DFT results

According to r²SCAN+SOC, C₂N₃Nb₄W (P6̄m2) has a DOS near EF (about ±0.2 eV) of 0.347 states/eV per atom.
At the DFT-r2SCAN level, Ca2AgAu4Al3 (P-4m2) shows a plasma energy of 5.42 eV, a root-mean-square Fermi velocity of 7.45 ×10⁵ m/s, a ρλ of 13.1 ×10⁻¹⁶ Ω m², a smallest intraband plasma frequency of 4.06 eV, a max. plasma freq. of 5.99 eV and a ρλ along the most favorable axis of 10.7 ×10⁻¹⁶ Ω m².
At the rev-vdW-DF2 level, AgGaP2Se6 (P-31c) shows a volume per atom of 23.6 Å³ per atom. In experiments on AgGaP2Se6 (P-31c), the volume is 23.44 Å³/atom (diffraction).
According to DFT-r2SCAN, Al₅Ga₄ (Cmmm) has an avg. Bader charge (Ga) of -0.49 e and an avg. Bader charge (Al) of 0.39 e.
At the DFT-HSE06 level, a (0 0 1) slab of Fe₂Ir (C2/m) (11.7 Å thin film) shows a DOS near EF (about ±0.2 eV) of 0.402 states/eV per atom, a spin polarization near EF of -38.47 % and a largest single-site spin moment (m_max) of 3.382 μ_B.
At the r²SCAN+U level, O₈W₃ (P2/c) shows a shear modulus of 43.7 GPa, an elastic modulus of 118 GPa, a Poisson's ratio σ of 0.35, a ρ of 8.41 g cm⁻³, a hydrostatic bulk modulus of 129 GPa and a universal anisotropy factor AU of 0.65.
At the DFT-HSE06 level, N₂SnSr (I4̄2d) shows a volume per atom of 17.0 Å³ per atom.
According to DFT-r2SCAN, a (1 0 0) slab of Cl₆Cu₂Ga₂Hg₃S₂ (P1̄) (remark: perhaps lowered by a distortion) has a surface energy of 0.10 J/m².
According to TASK, tellurium (R3̄) (at 2 gigapascals) has a theoretical smallest valence-to-conduction band gap at the same k-point of 0.995 eV. Experimentally, Te (P3121) at ambient pressure has a band gap of 0.33 eV.
At the DFT-PBEsol level, In2Au2Ag (P-3m1) shows a lowest optical-branch frequency at the BZ center (negative for an imaginary mode) of 47.74 cm^-1.
At the r²SCAN+rVV10 level, Br₂PS₄Tl₅ (Amm2) shows an electric field gradient (EFG) Vzz at phosphorus nuclei of -0.56 ×10²¹ V/m², an EFG asymmetry parameter η at the P site of 0.41, an electric field gradient (EFG) Vzz at bromine nuclei of -6.75 ×10²¹ V/m², an EFG asymmetry parameter η at the Br site of 0.09, an unsigned quadrupole coupling constant (QCC) of Br of 50.4 MHz and a frequency of the uppermost Br NQR line of 25.2 MHz.
At the DFT-r2SCAN level, Mg₅S₂Se₂Te₂Zn (P1) shows a ΔHf of -1.26 eV per atom.
At the DFT-r2SCAN level, ordered FeSn₀.₅Ge₀.₅ (P4/mmm) (remark: without LO-TO splitting) shows a highest-frequency Γ mode without LO–TO splitting of 295 cm^-1.
According to DFT-r2SCAN, MgS₅SnSr₂ (Cmc2₁) has a Pugh ratio (K/G) of 1.86, a longitudinal speed of sound of 4.51 km s⁻¹, a vt of 2.53 km s⁻¹, an average sound velocity of 2.81 km s⁻¹, a Debye temperature θD of 290 K and a κ_min of 0.64 W/m·K.
At the DFT-r2SCAN level, CaPdPtSi₂ (I4̄m2) shows a shear modulus of 43.8 GPa, an elastic modulus of 117 GPa, a Poisson's ratio σ of 0.34, a ρ of 7.61 g cm⁻³, a hydrostatic bulk modulus of 121 GPa and a universal anisotropy factor AU of 1.4.
According to r²SCAN+rVV10, bismuth disulfide (C2/m) has an energy above the hull (EAH) of 48 meV per atom, a cohesive energy per atom of 3.23 eV per atom, a ρ of 5.68 g cm⁻³ and a spin-orbit-corrected formation energy per atom of -0.225 eV per atom.
At the r²SCAN+rVV10 level, C₉H₁₄N₂O₂ (P1̄) shows a volume per atom of 8.0 Å³ per atom.
According to DFT-r2SCAN, CaNb₂O₄ (Pbcm) has a volume per atom of 12.6 Å³ per atom. In experiments on it, the volume is 12.55 Å³/atom (diffraction).
At the r²SCAN+rVV10 level, the (100) surface of RbAsO2 (Pbcm) shows an E_vac − E_VBM of 5.88 eV.
According to r²SCAN + spin-orbit coupling, valence-band holes in silicon monophosphide (R3̄m) (remark: The undoped crystal's own electrons and holes change the coefficient by 10 μV/K or more up to 10¹⁸ per cm³ at 600 K and up to 10¹⁹ at 900 K, and the second set's often at heavier doping and lower temperature too. Those values hang on the gap, and on giving electrons and holes the same relaxation time. r2SCAN usually makes a gap too narrow. HSE06 gives these bands a gap of 1.09 eV) has a Seebeck coefficient S at T = 600 K and doping concentration 1e+18 cm⁻³ of 518 μV K⁻¹, a Seebeck coefficient S at T = 600 K and doping concentration 1e+19 cm⁻³ of 332 μV K⁻¹ and a Seebeck coefficient S at T = 600 K and doping concentration 1e+20 cm⁻³ of 147 μV K⁻¹.
At the r²SCAN + spin-orbit coupling level, Cu₂MgS₈Sn₃ (R3̄m) (remark: The undoped crystal's own electrons and holes change the coefficient by 10 μV/K or more up to 10¹⁸ per cm³ at 600 K and up to 10¹⁹ at 900 K, and the second set's often at heavier doping and lower temperature too. Those values, of which some even have their sign reversed, hang on the gap, and on giving electrons and holes the same relaxation time. r2SCAN usually makes a gap too narrow. HSE06 gives these bands a gap of 1.40 eV) shows an intrinsic Seebeck coefficient at 600 K of -332 μV K⁻¹ and an intrinsic Seebeck coefficient at 900 K of -276 μV K⁻¹.
At the DFT-HSE06 level, rock salt gallium(III) nitride (Fm3̄m) shows a theoretical bandgap energy of 1.90 eV. Measurements on GaN (P63mc) find a band gap of 3.45 eV (298 K, direct).
According to DFT-r2SCAN, a (110) film of K2CuO2 (about 11 Å thick (on the ordered crystal's own axes), with Ni for the outermost Cu) has an electron affinity of 3.67 eV.
At the r²SCAN+rVV10 level, AgGaSnSe4 (I-4) shows a shear modulus of 16.9 GPa, an elastic modulus of 43.5 GPa, a Poisson's ratio σ of 0.29, a ρ of 5.49 g cm⁻³, a hydrostatic bulk modulus of 33.9 GPa and a universal anisotropy factor AU of 1.2. As measured, AgGaSnSe4 (tetragonal) has a density of 5.419 g/cm³ (calculated from X-ray cell).
According to DFT-r2SCAN, BGaIn₂P₄ (Pm) has a ΔHf of -0.25 eV per atom.
At the DFT-r2SCAN level, GeLa₅Pd₂ (I4/mcm) shows a Ge 4s electron count per atom (filled states) of 1.4, a normalized first moment of the occupied Ge 4s projected density of states about EF of -8.01 eV, a Ge 4p electron count per atom (filled states) of 3.0 and a normalized first moment of the occupied Ge 4p projected density of states about EF of -1.83 eV.
At the DFT-HSE06 level, Co₂PdPt (P4/mmm) (uniaxial strain ∥ [001]: +1%) shows a DOS near EF (about ±0.2 eV) of 0.457 states/eV per atom, a spin polarization near EF of -53.75 % and a largest single-site spin moment (m_max) of 2.371 μ_B.
At the DFT-r2SCAN level, AgAsSr (P6₃/mmc) (at 300 kelvin) shows a frequency below which phonons contribute 50% of κL of 51 cm^-1 and a frequency below which phonons contribute 90% of κL of 98 cm^-1.
At the r²SCAN with HSE06 band edges level, a substitutional oxygen impurity at the arsenic site (O_As) in AsCdGeP (I2₁2₁2₁) shows a full width at half maximum of the emission band at 300 K for hole capture at charge 0 of 0.28 eV.
According to DFT-r2SCAN, a (1 0 1) slab of Co₃Rb₂S₄ (Ibam) (terminated by S over S) has a surface energy of 0.49 J/m².
At the r²SCAN+rVV10 level, ordered K₀.₅Li₀.₅C (Pnma) shows a theoretical bandgap energy of 4.08 eV.
At the r²SCAN+rVV10 level, Cd₂HgS₃ (Cmc2₁) shows an energy above the hull (EAH) of 17 meV per atom, a cohesive energy per atom of 2.69 eV per atom, a ρ of 5.72 g cm⁻³ and a spin-orbit-corrected formation energy per atom of -0.590 eV per atom.